Simulation summary

## LaMoGa (space group Pmmn)
PET-OMat, harmonic, on a structure that the potential relaxed and DFT didn't results
lowest optical phonon at Γ (negative if imaginary) by a learned potential: 3 cm⁻¹
highest phonon at Γ without the LO shift by a learned potential: 257 cm⁻¹
lowest phonon among the waves that double the cell (negative if imaginary) by a learned potential: 2 cm⁻¹
most imaginary phonon (negative, or 0 if there is none) by a learned potential: 0 cm⁻¹
top of the phonon spectrum by a learned potential: 260 cm⁻¹
mean phonon frequency by a learned potential: 125 cm⁻¹

## ScMo (space group P4/nmm)
a learned potential, harmonic, on a structure that the potential relaxed and DFT didn't results
lowest optical phonon at Γ (negative if imaginary) by a learned potential: 128 cm⁻¹
highest phonon at Γ without the LO shift by a learned potential: 271 cm⁻¹
lowest phonon among the waves that double the cell (negative if imaginary) by a learned potential: 57 cm⁻¹
most imaginary phonon (negative, or 0 if there is none) by a learned potential: 0 cm⁻¹
top of the phonon spectrum by a learned potential: 271 cm⁻¹
mean phonon frequency by a learned potential: 192 cm⁻¹

## Pd2InSi (space group P21/m)
PET-MAD, harmonic, on a structure that the potential relaxed and DFT didn't results
lowest optical phonon at Γ (negative if imaginary) by a learned potential: 57 cm⁻¹
highest phonon at Γ without the LO shift by a learned potential: 344 cm⁻¹
lowest phonon among the waves that double the cell (negative if imaginary) by a learned potential: -43 cm⁻¹
most imaginary phonon (negative, or 0 if there is none) by a learned potential: -43 cm⁻¹
top of the phonon spectrum by a learned potential: 349 cm⁻¹

## hexagonal Ca$_{3}$Ga$_{4}$Zn$_{2}$ (space group P-62m, hexagonal)
a learned potential, harmonic, on a structure that the potential relaxed and DFT didn't results
lowest optical phonon at Γ (negative if imaginary) by a learned potential: 91 cm⁻¹
highest phonon at Γ without the LO shift by a learned potential: 206 cm⁻¹
lowest phonon among the waves that double the cell (negative if imaginary) by a learned potential: -67 cm⁻¹
most imaginary phonon (negative, or 0 if there is none) by a learned potential: -67 cm⁻¹
top of the phonon spectrum by a learned potential: 237 cm⁻¹

## triclinic As$_{16}$Ba$_{15}$GdKSr$_{7}$ (space group P1, triclinic)
a learned potential, harmonic, on a structure that the potential relaxed and DFT didn't results
lowest optical phonon at Γ (negative if imaginary) by a learned potential: 23 cm⁻¹
highest phonon at Γ without the LO shift by a learned potential: 177 cm⁻¹
lowest phonon among the waves that double the cell (negative if imaginary) by a learned potential: 15 cm⁻¹
most imaginary phonon (negative, or 0 if there is none) by a learned potential: 0 cm⁻¹
top of the phonon spectrum by a learned potential: 190 cm⁻¹
mean phonon frequency by a learned potential: 102 cm⁻¹

## triclinic GeNiO$_{5}$Pt (space group P-1, triclinic)
PET-OMat, harmonic, on a structure that the potential relaxed and DFT didn't results
lowest optical phonon at Γ (negative if imaginary) by a learned potential: 123 cm⁻¹
highest phonon at Γ without the LO shift by a learned potential: 742 cm⁻¹
lowest phonon among the waves that double the cell (negative if imaginary) by a learned potential: 54 cm⁻¹
most imaginary phonon (negative, or 0 if there is none) by a learned potential: 0 cm⁻¹
top of the phonon spectrum by a learned potential: 758 cm⁻¹
mean phonon frequency by a learned potential: 381 cm⁻¹

## triclinic B$_{4}$Lu$_{2}$O$_{9}$ (space group P-1, triclinic)
a learned potential, harmonic, on a structure that the potential relaxed and DFT didn't results
lowest optical phonon at Γ (negative if imaginary) by a learned potential: 95 cm⁻¹
highest phonon at Γ without the LO shift by a learned potential: 1406 cm⁻¹
lowest phonon among the waves that double the cell (negative if imaginary) by a learned potential: 67 cm⁻¹
most imaginary phonon (negative, or 0 if there is none) by a learned potential: 0 cm⁻¹
top of the phonon spectrum by a learned potential: 1448 cm⁻¹
mean phonon frequency by a learned potential: 598 cm⁻¹

## YFeF5 (space group C2/c)
a learned potential, harmonic, on a structure that the potential relaxed and DFT didn't results
lowest optical phonon at Γ (negative if imaginary) by a learned potential: 45 cm⁻¹
highest phonon at Γ without the LO shift by a learned potential: 556 cm⁻¹
lowest phonon among the waves that double the cell (negative if imaginary) by a learned potential: 31 cm⁻¹
most imaginary phonon (negative, or 0 if there is none) by a learned potential: 0 cm⁻¹
top of the phonon spectrum by a learned potential: 606 cm⁻¹
mean phonon frequency by a learned potential: 257 cm⁻¹

## cinnabar-type mercuric selenide
a learned potential, harmonic, on a structure that the potential relaxed and DFT didn't results
lowest optical phonon at Γ (negative if imaginary) by a learned potential: 30 cm⁻¹
highest phonon at Γ without the LO shift by a learned potential: 228 cm⁻¹
lowest phonon among the waves that double the cell (negative if imaginary) by a learned potential: 20 cm⁻¹
most imaginary phonon (negative, or 0 if there is none) by a learned potential: 0 cm⁻¹
top of the phonon spectrum by a learned potential: 240 cm⁻¹
mean phonon frequency by a learned potential: 107 cm⁻¹
experimental value: HgSe (F-43m): highest zone-centre phonon 133 cm⁻¹ (90 K, Raman scattering)

## YCu3Ge2 (space group P4/nmm)
PET-MAD, harmonic, on a structure that the potential relaxed and DFT didn't results
lowest optical phonon at Γ (negative if imaginary) by a learned potential: 10 cm⁻¹
highest phonon at Γ without the LO shift by a learned potential: 264 cm⁻¹
lowest phonon among the waves that double the cell (negative if imaginary) by a learned potential: 5 cm⁻¹
most imaginary phonon (negative, or 0 if there is none) by a learned potential: 0 cm⁻¹
top of the phonon spectrum by a learned potential: 280 cm⁻¹
mean phonon frequency by a learned potential: 155 cm⁻¹